At the r2SCAN level, Y3MnAl3Ge2 (space group P-62m) (remark: not the ground state) shows an electronic density of states near the Fermi level (within about 0.2 eV) of 0.471 states/eV per atom, a spin polarisation in the vicinity of the Fermi level of -17.18 % and a highest spin moment of any atom of 3.083 Bohr magnetons. At the r²SCAN+rVV10 level, SbTe<sub>2</sub> (space group C2/m) (no spin) shows a mean atomic volume of 32 Å³/atom. According to PBEsol, GaSc<sub>3</sub>N<sub>4</sub> (space group Cmmm) (-1% biaxial strain in the (010) plane) (remark: without LO-TO splitting) has a highest-frequency Γ mode without LO–TO splitting of 678 cm-1. At the r2SCAN level, AlRhNb<sub>6</sub> (space group Pm-3) shows an unscreened intraband plasma energy of 3.12 eV, a lowest volume plasmon energy E<sub>p</sub> of 20.18 eV, a −ε<sub>1</sub>/ε<sub>2</sub> at 633 nm of 0.35, a solar absorptance of an opaque sample of 32 %, a luminous transmittance of a 10 nm thick film of 14 % and an average interband contribution to Im(ε) in the 800–2500 nm range of 72. According to r2SCAN, V4CrSi3 (space group I4/mcm) has a K<sub>0</sub> of 190 GPa. At the PBEsol level, zinc tungsten oxide (space group P2/c) shows a lowest q = 0 optical phonon frequency ν<sub>opt</sub> (minus sign if imaginary) of 87.32 cm-1. At the r²SCAN+rVV10 level, a neutral vacancy on the tin sublattice (site 2 of 2) in a sheet of Sn<sub>3</sub>NbS<sub>8</sub> (36-atom cell) shows a work function φ of 6.6 eV. In the lab, Rb2CuCl4 (Cmce) shows a = 15.54 Å (295 K, neutron powder diffraction, on the paper's own axes). At the HSE06+D3 level, rubidium tetrachlorocuprate(II) (space group Cmce) shows a length of lattice vector a of 15.424 Å, a unit cell dimension b of 7.063 Å and a c-axis length of 7.063 Å. According to r2SCAN, GaZnON (space group Pmc2<sub>1</sub>) has a wavenumber of the most intense infrared band of 429 cm-1, a highest infrared intensity among the vibrational modes of 661 km/mol, a ΣI_IR of 2742 km/mol and a highest infrared-active longitudinal optical mode frequency of 779 cm-1. At the r²SCAN+rVV10 level, MgTl<sub>2</sub>Te<sub>2</sub> (space group Ibam) shows a hole mass along the a-axis of 0.47 m0, a hole effective mass along the b axis of 0.66 m0 and a m*<sub>h</sub>,∥c of 4.2 m0. At the r2SCAN level, CoMoB (space group Pnma) shows an E<sub>form</sub> of -0.4 eV/atom. According to strained cells' stresses (r²SCAN), Cu<sub>2</sub>SiTe<sub>3</sub> (space group Cmc2<sub>1</sub>) (temperature: 900, bands: hse06, carriers: holes, doping: 19) has an AMSET input longitudinal modulus of 96 GPa. According to r²SCAN+rVV10, Pt<sub>2</sub>BaSe<sub>3</sub> (space group P4<sub>1</sub>2<sub>1</sub>2) has an energy separation between the two highest valence bands of 0.00 eV. According to r2SCAN, YbEuSi<sub>4</sub>N<sub>7</sub> (space group P6<sub>3</sub>mc) has a real part of the dielectric function at 633 nm of 5.5 and an ε<sub>2</sub> at 633 nm of 0.10. At the r2SCAN level, Ga<sub>2</sub>Ca<sub>2</sub>Sr (space group P4/mbm) shows an average QTAIM charge of Sr of 0.82 e, an average QTAIM charge of Ca of 1.30 e and an average QTAIM charge of Ga of -1.71 e. At the r2SCAN level, the (201) facet of PdRuNb<sub>6</sub> (space group Pm-3) shows an E<sub>surf</sub> of 2.6 J/m2.